{"compound": "tetragonal Pt₂NiIn", "space_group": "I4/mmm, #139", "method": "r2SCAN", "ε2^inter(3 eV)": 11, "ε2^inter(5 eV)": 6.3}
{"compound": "orthorhombic CdSnAsSb", "space_group": "I2₁2₁2₁, #24", "method": "HSE06", "remark": "doubtful: it includes the strain energy of another functional's geometry", "ΔHf [eV atom⁻¹]": -0.13}
{"compound": "LiAlSe2", "space_group": "P-3m1", "method": "PET-OMAD-S (machine-learned potential)", "elastic tensor component C44 [GPa]": 23.51, "Poisson's ratio from the Hill-averaged bulk and shear moduli": 0.251, "longitudinal sound speed in the polycrystalline material [km s⁻¹]": 4.752, "polycrystalline transverse sound velocity [km s⁻¹]": 2.740, "Debye characteristic temperature from elastic data [K]": 343.6}
{"compound": "monoclinic Pt₃Bi₄", "space_group": "C2/m, #12", "method": "r2SCAN", "elastic constant C44 [GPa]": 22.0, "elastic constant C55 [GPa]": 22.0, "elastic constant C66 [GPa]": 33.3, "elastic constant C15 [GPa]": -2.3, "elastic constant C25 [GPa]": -2.4, "elastic constant C35 [GPa]": 4.1}
{"compound": "trigonal Ra₃Sb₂S₈", "space_group": "P3̄m1, #164", "method": "r2SCAN+rVV10", "ΔHf [eV atom⁻¹]": -1.27}
{"compound": "monoclinic CuZnCoF₆", "space_group": "C2/c, #15", "method": "r2SCAN+U", "ΔHf [eV atom⁻¹]": -2.22}
{"compound": "hexagonal GaZr₃N₂", "space_group": "P6₃/mmc, #194", "method": "r2SCANh", "calculated energy band gap [eV]": 0.00}
{"compound": "orthorhombic LaZn₂Al₄", "space_group": "Cmmm, #65", "method": "r2SCAN", "ratio of absorption cross-section to particle volume for a small sphere suspended in water at wavelengths of 400 to 700 nm [μm²/μm³]": 9.8, "ratio of absorption cross-section to particle volume for a small sphere suspended in water at wavelengths of 700 to 1350 nm [μm²/μm³]": 2.8}
{"compound": "Zn3CdSe4", "space_group": "Cm", "experiment": "Zn3CdSe4 (alloy, F-43m): band gap = 2.46 eV (film, 15 K, photoluminescence)", "method": "SCAN0", "calculated lowest direct bandgap [eV]": 2.946}
{"compound": "rhombohedral Rb₃Ac₃PuS₈", "space_group": "R3̄m, #166", "method": "r2SCAN+rVV10", "nearest-neighbour bond length d(Pu–S) [Å]": 2.73, "nearest-neighbour bond length d(Ac–S) [Å]": 2.98, "nearest-neighbour bond length d(Rb–S) [Å]": 3.36}
{"compound": "rhombohedral NiPtO₃", "space_group": "R3̄, #148", "method": "r2SCAN+U", "E above hull [meV atom⁻¹]": 10, "ρ_calc [g/cm³]": 9.47, "ΔEf with SOC [eV atom⁻¹]": -0.935}
{"compound": "tetragonal Y₂MgZn₂", "space_group": "P4/mbm, #127", "method": "r2SCAN", "ωp [eV]": 3.34, "root mean square (RMS) electron velocity on the Fermi surface [×10⁵ m/s]": 3.95, "λ × ρ0 [×10⁻¹⁶ Ω m²]": 18.3, "minimum plasma frequency [eV]": 2.52, "ωp,max [eV]": 4.57, "ρλ product along the best axis [×10⁻¹⁶ Ω m²]": 9.68}